Computed values

ScNbCr4 [F-43m] by r2SCAN meta-GGA => interband ε2 (0.5 eV) 62, interband ε2 (0.75 eV) 54, interband ε2 (1 eV) 52, interband ε2 (1.25 eV) 48, interband ε2 (1.5 eV) 38, interband ε2 (2 eV) 33
LaZnAsSe [R-3m] by r2SCAN+rVV10 => mean Bader charge (La) 1.75 e, mean Bader charge (Zn) 0.56 e, mean Bader charge (As) -1.19 e, mean Bader charge (Se) -1.12 e
Cr3Ge contact to Ge(111) by r2SCAN meta-GGA => interface energy 1.71 J/m²
Li6NpO6 [R-3m] by r2SCAN meta-GGA => sizes of spin moments (with spin-orbit coupling, Np) 0.95 μB
spinel MgCr2O4 by r2SCANh (remark: in its own antiferromagnetic order) => net moment 0.00 μB/atom
TaO2 [I41/a] by r2SCAN meta-GGA => mean on site force constant (Ta) 433 N/m, mean on site force constant (O) 217 N/m
Sr5Mo2N7 [P-1], S on N's site, site 2i at 0.47 0.35 0.42, in the growth that favours it most by r2SCAN with HSE06 band edges (remark: further charges may be stable) => formation energy with Fermi level at valence band top (charge +1) 0.94 eV, formation energy with Fermi level at valence band top (charge 0) 2.21 eV
SrMgPt2Zn [I-4m2] by r2SCAN meta-GGA => states at the Fermi level 0.35 per eV per atom
BiInSe3 [R3m], Se_i defect, at the allowed chemical potentials that minimize its formation energy by r2SCAN+rVV10 with HSE06 band edges (remark: further charges may be stable) => formation energy with Fermi level at valence band top (charge 0) 1.64 eV, formation energy with Fermi level at valence band top (charge -2) 4.02 eV
Ba2Cu2RhO6 [C2/m] by r2SCAN+U => net moment 0.27 μB/atom
EuPdSi [P213] by r2SCAN meta-GGA (remark: metallic, and in good metals electrons carry most of the heat) => bulk over shear modulus 3.65, longitudinal sound speed 3.92 km/s, transverse sound speed 1.76 km/s, mean sound speed 1.98 km/s, Debye temperature 210 K, minimum lattice thermal conductivity 0.53 W/(m K)
Ba3W2O9 [R-3c], Ga_W defect, sublattice concentration 1/4 by DFT (PBEsol) => theoretical widest gap near the Fermi level 2.729 eV, theoretical gap between filled and empty levels 0.451 eV
InGaSbAs [Pm] by DFT (PBEsol) => energy of formation -0.13 eV/atom
Rb3MnCr2Cl9 [P-3m1] by HSE06 hybrid DFT => theoretical least direct gap 1.45 eV
MnAuNiAl [Pmmm] by DFT-LDA (remark: not the ground state) => magnetocrystalline anisotropy (positive for an easy axis) -0.077 meV/atom, magnetocrystalline anisotropy per volume (positive for an easy axis) -0.957 MJ/m³, orbital moment of the most magnetic element 0.022 μB, Poisson's ratio (Hill average) 0.325, longitudinal speed of sound in a polycrystal 5.114 km/s, transverse speed of sound in a polycrystal 2.606 km/s
AlMo(BO3)2 [Pnn2] by r2SCAN+U => volume 9.6 Å³/atom
BaGaF5 [P21] by r2SCAN meta-GGA => bulk over shear modulus 2.33, longitudinal sound speed 4.00 km/s, transverse sound speed 2.09 km/s, mean sound speed 2.33 km/s, Debye temperature 288 K, minimum lattice thermal conductivity 0.78 W/(m K)
SrO2 [Cmcm] by r2SCAN+D4 => static permittivity 6.4
GaP3N6 [P21] by r2SCAN+rVV10 => energy of formation -0.53 eV/atom
ScTi2Co3 [P4/mmm] by r2SCAN meta-GGA => density 6.25 g/cm³, energy above competing phases -5 meV/atom, cohesive energy 4.99 eV/atom, states at Fermi level 0.38 per eV per atom
La2SnSe5 [Pbam] by r2SCAN+rVV10 => electrons per atom (filled shells, La 5d) 1.8, electrons per atom (filled shells, La 4f) 0.2, band centre from the Fermi level (filled shells, La 4f) -1.94 eV, electrons per atom (filled shells, Sn 5s) 1.3, band centre from the Fermi level (filled shells, Sn 5s) -7.86 eV, electrons per atom (filled shells, Sn 5p) 2.0
BaMg5Ag2 [Immm] by r2SCAN meta-GGA => field gradient Vzz (Ba) 7.01 ×10²¹ V/m², field gradient's asymmetry (Ba) 0.13, quadrupole coupling size (Ba) 40.0 MHz, highest NQR line (Ba) 20.1 MHz, field gradient Vzz (Ag) -2.80 ×10²¹ V/m², field gradient's asymmetry (Ag) 0.61
Ti4RuCu3 [Pmm2] by PET-OMat-S (machine-learned potential) => shear modulus (Hill average) 55.12 GPa, Young's modulus (Hill average) 145.2 GPa, Poisson's ratio (Hill average) 0.317, longitudinal speed of sound in a polycrystal 5.465 km/s, transverse speed of sound in a polycrystal 2.828 km/s, elastic Debye temperature 386.1 K
Ca2PdAl12 [P4/nbm] by r2SCAN meta-GGA => plasma frequency 4.29 eV, rms Fermi velocity 7.00 ×10⁵ m/s, resistivity times mean free path 20.1 ×10⁻¹⁶ Ω m², lowest plasma frequency 2.64 eV, highest plasma frequency 4.90 eV, resistivity times mean free path along best axis 15.7 ×10⁻¹⁶ Ω m²
Sr2NiAl2Ga [P-6m2] by OFR2 => energy of formation -0.30 eV/atom
BaPrNpO6 [P-31c] by r2SCAN meta-GGA => volume 18.4 Å³/atom
perovskite CaHfS3, Nb_Hf defect by r2SCAN with HSE06 band edges (remark: further charges may be stable) => emission width at 300 K (hole capture at charge 0) 0.34 eV
Ca4Ta2O9 [Pbcn] by HSE06 hybrid DFT => theoretical least direct gap 6.27 eV, theoretical band gap with spin-orbit coupling 6.24 eV, theoretical least direct gap with spin-orbit coupling 6.24 eV
RbNdGeS4 [P21/m] by r2SCAN+rVV10 => electron density of states mass 1.8 m_e, effective density of conduction states at 300 K 5.9e+19 per cm³, distance to the next conduction band 0.43 eV, hole mass 0.90 m_e, hole density of states mass 2.1 m_e, effective density of valence states at 300 K 7.5e+19 per cm³
C4H8N2OS [P21/c], P = 4 GPa by sX-LDA => volume 7.5 Å³/atom; vs expt.: C4H8N2OS (P21/c) at ambient pressure: volume 10.29 Å³/atom (298 K, diffraction)
In5NAs4 [R3m] by r2SCAN+rVV10 => density of states within about 0.2 eV of the Fermi level 0.072 states/eV per atom
Ba2YScS5 [Cmc21], electrons by HSE06 + SOC => Seebeck coefficient at 300 K (doping 1e+18 per cm³) -420 μV/K, Seebeck coefficient at 300 K (doping 1e+19 per cm³) -228 μV/K, Seebeck coefficient at 300 K (doping 1e+20 per cm³) -78 μV/K